* MnIr2O5 [C2/m, #12]: r2SCAN+U (remark: the magnetic order is undecided) net spin moment 0.10 μB per atom
* PdSbSe [P213]: r2SCAN volume per atom 21.7 Å^3/atom; vs experimental value: volume 21.08 Å³/atom (diffraction)
* Ba2Y2O5 [C2/m, #12], at a temperature of 600 K: r2SCAN phonon thermal conductivity 2.5 W/m-K, phonon thermal conductivity of the isotopically pure crystal 2.5 W/m-K, lattice thermal conductivity of a polycrystal with 100 nm grains 2.0 W/m-K, lattice thermal diffusivity (D_lat) 1.1 mm²/s, constant-volume volumetric heat capacity ρc_v 2.29 MJ/(m³ K), heat-capacity-weighted anharmonic linewidth-to-frequency ratio in percent 6.8
* LaTi2Co2 [I4/mmm, #139]: r2SCAN formation enthalpy -0.09 eV atom⁻¹
* Sc9Mg3O2 [P-3m1, #164]: r2SCAN magnetisation μ0M 0.024 T, spin polarization ratio at the Fermi level 12 %
* defect chalcopyrite CdGa2Se4 [I-4]: r2SCAN+rVV10 K/G 1.92, vl 3.63 km s⁻¹, speed of sound (transverse waves) 2.02 km s⁻¹, vm 2.25 km s⁻¹, θ_Debye 227 K, κ_min 0.49 W/m-K
* skippenite (Bi2Se2Te), ε_biax = +1.5% in the (0001) plane: GFN1-xTB (tight binding) lowest zone-center optical phonon frequency (negative if imaginary) 50.69 cm-1
* Cs3Mo2O7Br [P63/mmc, #194]: r2SCAN energy offset between the first and second valence bands 0.00 eV
* LaGdUO6 [P-3m1, #164]: r2SCAN maximum local magnetic moment 6.87 Bohr magnetons, magnetisation μ0M 0.00 T, energy gain of the FM state over the most stable alternative spin configuration -1 meV per magnetic atom
* Ca3Pd3Tl2Pb [Amm2]: r2SCAN volume per atom 23.2 Å^3/atom
* RbBrO3 [R3m, #160]: r2SCAN (remark: signs depend on the cell's orientation) electronic contribution to the Pockels coefficient r33 -1.32 pm/V, electronic contribution to the Pockels coefficient r51 -0.87 pm/V, electronic contribution to the Pockels coefficient r13 -0.74 pm/V, electronic contribution to the Pockels coefficient r22 0.33 pm/V
* CaZnBiH [P3m1, #156]: LDA theoretical energy gap 0.58 eV
* Cu5Au5Sn2 [P2, #3], m/n superlattice, m = 1, n = 1: SevenNet-0 (machine-learned potential) incompressibility 118 GPa
* Ti26.4La8.3O65.3 glass: r2SCAN+rVV10 (remark: a learned potential made the glass) Cahill-Pohl lower limit to the thermal conductivity at room temperature 1.0 W/m-K, high-T Cahill-Watson-Pohl minimum thermal conductivity 1.2 W/m-K, longitudinal acoustic (LA) sound velocity vLA 5.62 km s⁻¹, transverse speed of sound 2.92 km s⁻¹
* Ta4Nb4NiPd3 [I4mm, #107]: PBEsol (remark: without LO-TO splitting) highest Γ-point phonon frequency 252 cm-1
* Cd3Te2S [P3m1, #156], Fe_Cd: the study of a defect (r2SCAN+rVV10, against HSE06's band edges) E_form (mid-gap Fermi level, growth conditions favoring the defect) 0.46 eV, formation energy of the defect on its preferred site (Fermi level at midgap, most favourable chemical potentials) 0.46 eV
* BaAlGeF [P4/nmm, #129]: r2SCAN u_rms of Ba along c at 298 K 0.105 Å, rms displacement of Ba perpendicular to c at 298 K 0.093 Å, u_rms of Al along c at 298 K 0.105 Å, rms displacement of Al perpendicular to c at 298 K 0.089 Å, u_rms of Ge along c at 298 K 0.095 Å, rms displacement of Ge perpendicular to c at 298 K 0.091 Å
* ZrGaSi [Cmcm, #63]: r2SCAN shear elastic modulus 80.9 GPa, Young modulus 198 GPa, Poisson's ratio ν 0.22, crystallographic density Dx 6.00 g/cm3, K 116 GPa, elastic anisotropy index Aᵁ 0.57
* La3Cu3Sb4 [I-43d], Cr on Cu's site: r2SCAN with HSE06 band edges unpaired-electron count n_unp at a net charge of 0 5
* MgCdS2 [P-4m2]: r2SCAN average on-site IFC (Mg) 109 N/m, average on-site IFC (Cd) 98 N/m, average on-site IFC (S) 126 N/m
* Ca2CeO4 [Pbam]: r2SCAN formation enthalpy -3.39 eV atom⁻¹
* InSbS3 [Pnma, #62], H_i: HSE06 E(1+/1-) - E_VBM 1.91 eV, E_CBM - E(1+/1-) 0.24 eV
* BBr3 [P63/m, #176], at a pressure of 4 GPa: PET-OMAD-S+D3(BJ) (machine-learned potential) lowest zone-center optical phonon frequency (negative if imaginary) 50.50 cm-1
* AgOCN [P21/m, #11], (10-1) facet, top layer O, then C: r2SCAN+rVV10 outward displacement of the outermost O atoms relative to the slab centre 0.04 Å